{"formula": "CsFeP2S7", "sg": "C2", "xc": "HSE", "calculated bandgap [eV]": 2.17}
{"formula": "AuSn", "sg": "#139", "xc": "HSEsol", "calculated bandgap [eV]": 0.00, "expt.": "AuSn (B8_1, P63/mmc): band gap = 0 eV (a metal, no gap)"}
{"formula": "Sc3Au4Ge2Si2", "sg": "#71", "xc": "r²SCAN", "calculated bandgap [eV]": 0.00}
{"formula": "InSbSe3", "sg": "Pnma", "xc": "r²SCAN+rVV10", "calculated bandgap [eV]": 1.27, "expt.": "band gap = 0.92 eV (optical measurement)"}
{"formula": "RhAuCuZn(110) surface", "sg": "#216", "case": "4.3 Å slab", "xc": "HSE", "calculated bandgap [eV]": 0.00}
{"formula": "MnCoB2", "sg": "#31", "xc": "GGA-PBEsol", "calculated bandgap [eV]": 0.00}
{"formula": "FeTiTe", "sg": "#216", "xc": "r²SCAN+rVV10", "calculated bandgap [eV]": 1.29}
{"formula": "SrCaRu2Ge2", "sg": "#99", "xc": "HSE", "calculated bandgap [eV]": 0.00}
{"formula": "ZnAs2", "sg": "P21/c", "case": "on the r2SCAN structure", "xc": "HISS", "calculated bandgap [eV]": 1.17, "expt.": "band gap = 0.9 eV (298 K)"}
{"formula": "C9H8INO2S", "sg": "#2", "xc": "HLE16", "calculated bandgap [eV]": 2.90}
{"formula": "Lu2TiO5", "sg": "#63", "xc": "HSE", "calculated bandgap [eV]": 4.82}
{"formula": "InPS4", "sg": "#82", "case": "r²SCAN-relaxed geometry", "xc": "G0W0@HSE06", "calculated bandgap [eV]": 4.21, "expt.": "band gap = 3.44 eV"}
{"formula": "CuZn3O3", "sg": "#156", "xc": "r²SCAN", "calculated bandgap [eV]": 0.00}
{"formula": "Nb2Se8Br", "sg": "#97", "xc": "HSE", "calculated bandgap [eV]": 0.00}
{"formula": "Rb2Pt3S4", "sg": "#69", "xc": "HSE", "calculated bandgap [eV]": 2.42}
{"formula": "Ag2VPO6", "sg": "#12", "case": "(010)-plane biaxial strain: +2%", "xc": "DD-r²SCANH", "calculated bandgap [eV]": 4.08}